First-principles data

With DFT-r2SCAN, we obtain for ZrMn6Sn6 (P6/mmm) (remark: without LO-TO splitting) a highest Γ-point phonon frequency of 270 1/cm. With DFT-PBEsol, we obtain for PtNiCu6 (P4/mmm) (remark: without LO-TO splitting) a highest Γ-point phonon frequency of 261 1/cm. Calculations on Mg3S2Se (Immm) with DFT-PBEsol (remark: without LO-TO splitting) yield a highest Γ-point phonon frequency of 281 1/cm. Calculations on Ba2SrRuO6 (I4/m) (biaxially strained by -1.5% in the (001) plane) with DFT-r2SCAN (remark: not the ground state; without LO-TO splitting) yield a highest Γ-point phonon frequency of 748 1/cm. Calculations on Kr (P63/mmc) (-1% uniaxial strain along [1-100]) with rVV10 (remark: without LO-TO splitting) yield a highest Γ-point phonon frequency of 66 1/cm. Calculations on CoPt8 (I4/mmm) with MEAM (force field) (remark: without LO-TO splitting) yield a highest Γ-point phonon frequency of 184 1/cm. With DFT-r2SCAN, we obtain for Pb2Ti3O8 (C2/m) (ε_biax = +1.5% in the (010) plane, all other strains zero) (remark: without LO-TO splitting) a highest Γ-point phonon frequency of 673 1/cm. With EAM (force field), we obtain for Cu5Ag (P-6m2) (remark: without LO-TO splitting) a highest Γ-point phonon frequency of 245 1/cm. With DFT-r2SCAN, we obtain for ZnTeO4 (Pnc2) (remark: without LO-TO splitting) a highest Γ-point phonon frequency of 748 1/cm. With r2SCAN+U, we obtain for Rb2V3O8 (P4bm) (remark: without LO-TO splitting) a highest Γ-point phonon frequency of 1012 1/cm. With DFT-r2SCAN, we obtain for Sc3Si (P63/mmc) (remark: without LO-TO splitting) a highest Γ-point phonon frequency of 291 1/cm. Calculations on copper hydrogen selenite (Cu(HSeO3)2) (P21/c) with r2SCAN+rVV10 (remark: without LO-TO splitting) yield a highest Γ-point phonon frequency of 3009 1/cm. Calculations on Ca3MgCu2 (P4/mmm) (biaxially strained by -1% in the (100) plane) with DFT-r2SCAN (remark: without LO-TO splitting) yield a highest Γ-point phonon frequency of 214 1/cm. Calculations on Ta2WRu (Fm-3m) with DFT-r2SCAN (remark: without LO-TO splitting) yield a highest Γ-point phonon frequency of 214 1/cm. Calculations on C8H18BrLiN2O4 (Fdd2) with r2SCAN+rVV10 (remark: without LO-TO splitting) yield a highest Γ-point phonon frequency of 3167 1/cm. Calculations on Pt3SeS3Te2 (P3m1) (ε_biax = +2.4% in the (0001) plane, all other strains zero) with r2SCAN+D3(BJ) (remark: without LO-TO splitting) yield a highest Γ-point phonon frequency of 297 1/cm. Calculations on Pt2Pd8Bi (C2/m) with PET-OMAD-S (machine-learned potential) (remark: without LO-TO splitting) yield a highest Γ-point phonon frequency of 194 1/cm. Calculations on NiAsO4 (I41md) with r2SCAN+U (remark: without LO-TO splitting) yield a highest Γ-point phonon frequency of 773 1/cm. With DFT-r2SCAN, we obtain for LaRhO3 (Pnma) (remark: without LO-TO splitting) a highest Γ-point phonon frequency of 604 1/cm. With optB88-vdW, we obtain for Ba2PbSnSe3S (Pm) (remark: without LO-TO splitting) a highest Γ-point phonon frequency of 184 1/cm. Calculations on ZnNiP2O7 (P-1) with r2SCAN+U (remark: without LO-TO splitting) yield a highest Γ-point phonon frequency of 1195 1/cm. Calculations on Co2NiAg (P4mm) with MACE-MPA-0 (machine-learned potential) (remark: without LO-TO splitting) yield a highest Γ-point phonon frequency of 226 1/cm. Calculations on half-Heusler zirconium nickel stannide (F-43m) with DFT-r2SCAN (remark: without LO-TO splitting) yield a highest Γ-point phonon frequency of 226 1/cm. With DFT-HSE06, we obtain for GeSb2Se2Te2 (R-3m) (remark: without LO-TO splitting) a highest Γ-point phonon frequency of 186 1/cm. Calculations on ScNaF4 (P4/mmm) with DFT-r2SCAN (remark: without LO-TO splitting) yield a highest Γ-point phonon frequency of 466 1/cm. With DFT-r2SCAN, we obtain for strontium amide (Sr(NH2)2) (P21/c) (remark: without LO-TO splitting) a highest Γ-point phonon frequency of 3463 1/cm. Measurements on Sr(NH2)2 (I41/amd) find a highest zone-centre phonon of 3269 cm⁻¹ (IR spectroscopy). Calculations on ZnCd3SeTe3 (R3m) with SevenNet-0 (machine-learned potential) (remark: without LO-TO splitting) yield a highest Γ-point phonon frequency of 173 1/cm. With r2SCAN+U, we obtain for Mg2NiO4 (Imma) (remark: without LO-TO splitting) a highest Γ-point phonon frequency of 709 1/cm. With PBEsol+U, we obtain for lithium hexafluororhodate(IV) (Li2RhF6) (P42/mnm) (remark: has imaginary modes; without LO-TO splitting) a highest Γ-point phonon frequency of 641 1/cm. With BEEF-vdW, we obtain for LaFBrI (R3m) (remark: without LO-TO splitting) a highest Γ-point phonon frequency of 260 1/cm. With DFT-r2SCAN, we obtain for In5N2PAs2 (R3m) (biaxially strained by +0.8% in the (0001) plane) (remark: without LO-TO splitting) a highest Γ-point phonon frequency of 526 1/cm. Calculations on B2 PdAl with DFT-PBEsol (remark: doubtful: the cell isn't fully relaxed; without LO-TO splitting) yield a highest Γ-point phonon frequency of 238 1/cm.